Calculated properties

- Co4PtAl5 (P4/mmm), under +1.12% shear between [110] and [001]: MACE-MPA-0 (machine-learned potential) (remark: without LO-TO splitting) highest optical phonon frequency at Γ 363 1/cm
- PtV2Te6 (C2/m): r2SCAN+rVV10 largest on-site spin moment (sphere-integrated) 0.63 μB
- Bi12GeO20 (I23), interstitial H (H_i), optimal growth conditions for forming the defect: r2SCAN with HSE06 band edges formation energy in the +1 charge state with the Fermi level at the valence band maximum -1.55 eV, formation energy in the -1 charge state with the Fermi level at the valence band maximum 4.24 eV
- La2Pt4SnGe3 (P-4m2): r2SCAN meta-GGA ħω_p 4.52 eV, rms electron group velocity at EF 5.06 ×10⁵ m/s, resistivity–mean free path product (ρλ) 13.2 ×10⁻¹⁶ Ω m², smallest intraband plasma frequency 2.90 eV, ωp,max 5.14 eV, resistivity scaling figure of merit ρλ for the best axis 10.4 ×10⁻¹⁶ Ω m²
- AuAsTe (Pca21): r2SCAN+rVV10 energy of exfoliation 25.3 meV/Å^2, exfoliation energy 158 meV/atom, single-layer ionization energy (IE) 5.15 eV
- (O2)Sb(Cl2)F6 (P-1): r2SCAN+rVV10 elastic tensor component C44 11.9 GPa, elastic tensor component C55 6.8 GPa, elastic tensor component C66 8.8 GPa, elastic tensor component C14 3.9 GPa, elastic tensor component C15 3.5 GPa, elastic tensor component C16 3.5 GPa
- Ir2ZrGe (Cmcm): r2SCAN meta-GGA mean imaginary dielectric constant ε₂ due to interband transitions at wavelengths of 800 to 2500 nm 32
- CuNiSe3 (C2/m): r2SCAN meta-GGA mean atoms-in-molecules (AIM) charge on Cu 0.43 e, mean atoms-in-molecules (AIM) charge on Ni 0.50 e, mean atoms-in-molecules (AIM) charge on Se -0.31 e
- Sr3CdPtO6 (R-3c), at a temperature of 600 K: r2SCAN meta-GGA third-order anharmonic force in classically sampled thermal configurations as a percent of the harmonic force 22, percentage of the inverse lifetime of heat-carrying phonons due to four-phonon collisions 9, percentage of lattice thermal conductivity from wave-like tunnelling 21
- amorphous Si44Ta40La16 oxynitride with 9% N: HSE06 hybrid DFT (remark: a learned potential made the glass) computed bandgap with tail states 4.323 eV
- Sr7Hf(BO3)6 (R-3): r2SCAN meta-GGA mean atoms-in-molecules (AIM) charge on Sr 1.66 e, mean atoms-in-molecules (AIM) charge on Hf 2.74 e, mean atoms-in-molecules (AIM) charge on B 2.40 e, mean atoms-in-molecules (AIM) charge on O -1.60 e
- MgMoN2 (P63/mmc), vanadium on the Mo site, 1 of 8 replaced: BLYP (remark: doubtful) computed largest energy gap near the Fermi level 0.502 eV
- C5H6CoO4 (P2/c): r2SCAN+rVV10 magnetization M 0.00 Bohr magnetons per atom
- CaScS2F (P4/nmm), at a temperature of 300 K: r2SCAN meta-GGA frequency at 50% cumulative lattice thermal conductivity for 100 nm grains 118 1/cm, frequency at 90% cumulative lattice thermal conductivity for 100 nm grains 244 1/cm
- Ti4IrRh (P4/mmm): DFT (PBEsol) computed band gap 0.00 eV
- Ti2PtP2 (P63/mmc): r2SCAN meta-GGA ħω_p 2.45 eV, rms electron group velocity at EF 3.05 ×10⁵ m/s, resistivity–mean free path product (ρλ) 28.1 ×10⁻¹⁶ Ω m², smallest intraband plasma frequency 2.42 eV, ωp,max 2.51 eV, resistivity scaling figure of merit ρλ for the best axis 27.0 ×10⁻¹⁶ Ω m²
- amorphous titanium tantalum lanthanum oxide (Ti0.63Ta0.24La0.13O2.055): r2SCAN+rVV10 (remark: a learned potential made the glass; this method failed its lab check; its conductivities tend to be low) 600 K thermal conductivity by the Allen-Feldman (AF) method 1.09 W/mK
- infinite-layer SrCuO2 (P4/mmm): BLYP electronic DOS in a window of about ±0.2 eV centered on the Fermi energy 0.200 states/eV per atom, average band velocity magnitude at EF 6.258 10⁵ m/s
- RhSnS (P21/c): AMSET without the carriers' screening of phonons (r2SCAN's bands fitted to HSE06's, with spin-orbit coupling) fraction of electron scattering due to polar phonons in the pure crystal at 600 K 88 %, ratio of the maximum n-type power factor along the best axis to the worst-axis power factor at the same carrier concentration (AMSET, 600 K) 1.8, peak n-type thermoelectric power factor S²σ at 600 K along the most favorable axis, from AMSET 48.6 μW/(cm K²), electrical conductivity σ calculated with AMSET for 10¹⁹ cm⁻³ electron doping at 600 K 19 S/cm, μe (n = 10¹⁹ cm⁻³, 600 K, AMSET) 11 cm²/(V s)
- GeSb8Te (Cm): r2SCAN+D4 magnetization M 0.00 Bohr magnetons per atom
- KBaYSi2O7 (P21/c), Pr on the Y site (Pr_Y), optimal growth conditions for forming the defect: r2SCAN with HSE06 band edges energy of defect formation with the Fermi level at the gap centre 0.18 eV
- Ag2MgSiO4 (I-4): r2SCAN0 onset energy of strong light absorption (abs. coeff. 10/μm) 6.067 eV, reflectance (589 nm) 7.692 %, refractive index at 589 nm 1.768, k (589 nm) 0.000, refractive index at 193 nm 2.011, k (193 nm) 0.178
- alpha-PbO2-type germania: HSE06 hybrid DFT computed Eg^dir 3.984 eV; vs experiment: GeO2 (rutile, P42/mnm): band gap = 4.68 eV (10 K, optical absorption)
- ZnMo2O7 (P21), Cl on O's site, site 2a at 0.25 0.79 0.41: r2SCAN with HSE06 band edges number of unpaired spins in charge state +1 0.00, number of unpaired spins in charge state 0 1
- 4H-SiC(000-1)–WSi2 interface: r2SCAN with HSE06 band edges (remark: this method failed its lab check) electron barrier height 1.64 eV, hole barrier height 1.49 eV
- silicon carbide (P3m1), n-type carriers: HSE06 + SOC thermoelectric power (TEP) at 600 K with doping of 1e+19 per cubic centimetre -370 uV/K, thermoelectric power (TEP) at 600 K with doping of 1e+21 per cubic centimetre -46 uV/K
- MgCo4P12O36 (P1): r2SCAN+U Co 3d partial density of states at the Fermi level per eV per Co atom 2.70, P 3p partial density of states at the Fermi level per eV per P atom 0.013, O 2p partial density of states at the Fermi level per eV per O atom 0.085
- ErRhGa (Pnma): r2SCAN meta-GGA occupation n_5d per Er atom 2.0, band center ε_5d − EF of occupied Er states -2.58 eV, occupation n_4d per Rh atom 8.4, band center ε_4d − EF of occupied Rh states -2.54 eV, occupation n_4s per Ga atom 1.1, band center ε_4s − EF of occupied Ga states -6.86 eV
- Y12Co5Te (Immm): r2SCAN meta-GGA net spin magnetic moment including spin–orbit interaction 1.63 μB per formula unit
- Ni4Zn5Ga (C2/m): r2SCAN meta-GGA electric field gradient (EFG) Vzz at gallium nuclei 12.4 ×10²¹ V/m², electric field gradient asymmetry η at the gallium nucleus 0.01, magnitude of e²qQ/h at the Ga site 51.4 MHz, highest pure quadrupole resonance frequency of gallium 25.7 MHz
- Ca2NiO4 (I4/mmm): r2SCAN meta-GGA computed band gap 0.00 eV
- CsReCl6 (R-3): r2SCAN+rVV10 magnitude of e²qQ/h at the Re site 513 MHz, highest pure quadrupole resonance frequency of rhenium 154 MHz, electric field gradient (EFG) Vzz at chlorine nuclei 14.0 ×10²¹ V/m², electric field gradient asymmetry η at the chlorine nucleus 0.19, magnitude of e²qQ/h at the Cl site 27.7 MHz, highest pure quadrupole resonance frequency of chlorine 13.9 MHz